DFT results

According to r2SCAN meta-GGA, La2Ni2Ag (space group P4/mbm, tetragonal) has an ε_2^inter(3 eV) of 9.3 and an ε_2^inter(5 eV) of 5.7. At the HSE12s level, HfSc2Mn3Ge3 (space group Amm2, orthorhombic) shows a net magnetic moment μ of 1.21 μB per atom. According to r²SCAN + SOC, holes in AgAsS (space group Pnma) (remark: The undoped crystal's own electrons and holes change the coefficient by 10 μV/K or more up to 10¹⁸ per cm³ at 300 K, up to 10¹⁹ at 600 K and up to 10²⁰ at 900 K, and the second set's often at heavier doping and lower temperature too. Those values, of which some even have their sign reversed, hang on the gap, and on giving electrons and holes the same relaxation time. r2SCAN usually makes a gap too narrow. HSE06 gives these bands a gap of 0.60 eV) has a peak relaxation-time-normalized power factor at room temperature with S at least 100 μV K⁻¹ in absolute value of 3.2 ×10¹⁰ W/(m K² s) and a peak relaxation-time-normalized power factor at 600 K with S at least 100 μV K⁻¹ in absolute value of 8.5 ×10¹⁰ W/(m K² s). At the r2SCAN meta-GGA level, Ca3(BH4)3(BO3) (space group Cmc21, orthorhombic) shows an isochoric specific heat capacity (298 K) of 1.18 J/(g K). According to DFT (PBEsol), Li2HgGeTe4 (space group I-42m, tetragonal) has an elastic-constant Debye temperature T_D of 138.1 K. At the r²SCAN+U+rVV10 level, Cs3V2Br9 (space group P63/mmc) (at 300 K) shows a median free path ℓ of the phonons that carry heat of 8.9 nm, a median phonon group velocity (heat-carrying modes) of 1.3 km/s and a τ_median of heat-conducting phonons of 5.8 ps. At the SCAN level, Pb2HgSnTe2Se2 (space group P2/m, monoclinic) shows a density of states within about 0.4 eV of the Fermi energy of 0.251 states/eV per atom. At the r2SCAN meta-GGA level, ordered Ba0.5Sr0.5Rh2Sn (space group P-6m2, hexagonal) shows a ρλ product along the least favorable axis of 65.8 ×10⁻¹⁶ Ω m². According to r²SCAN+rVV10, the 237Np Mössbauer spectrum of Tl4NpS4 (space group C2/m) has a chemical isomer shift of neptunium with respect to NpAl2 of -3 mm/s. At the r²SCAN, with independent particles level, Ba5Au4 (space group Cmce, orthorhombic) shows an imaginary part of the film's refractive index at 248 nm of 1.72 and a n_film(248 nm) of 1.98. According to r²SCAN+rVV10, amorphous Sb56Ge8S36 (remark: a learned potential made the glass) has an average BEC of Ge of 2.22 e, an average BEC of S of -2.36 e and an average BEC of Sb of 1.21 e. According to DFT (PBEsol), NaAsS2 (space group C2/c) has a V/N of 21.7 Å³ per atom. Experiment gives NaAsS2 (P21/c) a volume of 23.13 Å³/atom (diffraction). According to r²SCAN shifted to the HSE06 gap, orthorhombic LaRhO3 has a long-wavelength refractive index of 2.73, a high-frequency dielectric constant ε_∞ of 7.44, an index of refraction at 589 nm of 3.13, a long-wavelength refractive-index anisotropy of 0.067, an optical anisotropy Δn (589 nm) of 0.126 and a photon energy at which the direct absorption coefficient reaches 1 μm⁻¹ of 2.34 eV. At the r²SCAN+rVV10 level, a-Sb24Te26Se22S28 shows a dens. of 4.828 g/cm^3, a Young modulus of 19.335 GPa, an avg. bond length of 2.599 Å and a formation energy relative to the pure elements of -0.062 eV/atom. At the r²SCAN+rVV10 level, CsSnICl2 (space group P21/m) shows an E_hull of 13 meV per atom, an atomization energy per atom of 3.16 eV/atom, a crystallographic density D_x of 3.98 g/cm^3 and a spin-orbit-corrected formation energy per atom of -1.485 eV/atom. At the r²SCAN with HSE06's shift level, a-Ge34As26Te9Se31 (remark: a learned potential made the glass) shows an index of refraction at 1550 nm of 3.737. According to r2SCAN meta-GGA, Sc4Pd2PtZn (space group R-3m, rhombohedral) (remark: metallic, and in good metals electrons carry most of the heat) has a B/G of 3.29, a longitudinal sound velocity v_L of 4.64 km/s, a sound velocity v_T (shear mode) of 2.16 km/s, an average elastic wave velocity v_m of 2.43 km/s, a Debye temperature of 276 K and a theoretical minimum κ_L of 0.73 W/(m K). At the r2SCAN meta-GGA level, Nb2BeB (space group Amm2, orthorhombic) shows a mean interband ε″ (800–2500 nm) of 23. At the r2SCAN meta-GGA level, NaBaP3O9 (space group P212121, orthorhombic) shows a Ba 5p PDOS per atom integrated over occupied states of 6.0, an occupied Ba 5p band centre relative to the VBM of -9.56 eV, a P 3p PDOS per atom integrated over occupied states of 1.2, an occupied P 3p band centre relative to the VBM of -5.30 eV, an O 2p PDOS per atom integrated over occupied states of 5.0 and an occupied O 2p band centre relative to the VBM of -2.53 eV. According to r²SCAN+U, LaFeO2(O2) (space group P-1, triclinic) has an O 2p PDOS per atom integrated over occupied states of 4.6 and an occupied O 2p band centre relative to the VBM of -2.89 eV. According to r²SCAN+rVV10, a-(ZrO2)0.717(SrO)0.196(Al2O3)0.087 (remark: a learned potential made the glass) has a specific heat capacity in the harmonic approximation at 100 K of 0.191 J/(g K), a specific heat capacity in the harmonic approximation at 150 K of 0.295 J/(g K), a specific heat capacity in the harmonic approximation at 200 K of 0.376 J/(g K), a specific heat capacity in the harmonic approximation at 250 K of 0.436 J/(g K), a specific heat capacity in the harmonic approximation at room temperature of 0.479 J/(g K) and a specific heat capacity in the harmonic approximation at 400 K of 0.534 J/(g K). According to r2SCAN meta-GGA, Nb8Co2RhSb4 (space group I-42m, tetragonal) has a Nb 4d partial density of states at the Fermi level per eV per Nb atom of 0.87, a Co 3d partial density of states at the Fermi level per eV per Co atom of 1.04, a Rh 4d partial density of states at the Fermi level per eV per Rh atom of 0.40, a Sb 5s partial density of states at the Fermi level per eV per Sb atom of 0.010 and a Sb 5p partial density of states at the Fermi level per eV per Sb atom of 0.13. According to r²SCAN with HSE06 band edges, S at the N position in Y5ScN6 (space group C2/m, monoclinic) (Wyckoff position 8j (0.24, 0.34, 0.75), chemical potential limit giving the lowest defect formation energy) has a formation energy for E_F in the middle of the band gap of -0.04 eV. According to HSE06 hybrid DFT, spinel Hf3N4 has a high-frequency dielectric constant ε_∞ of 7.23, an index of refraction of 2.69, a Δn of 0.000, a sub-gap reflectivity R of 0.210 and an α_el of 14.9 Å³ per formula unit.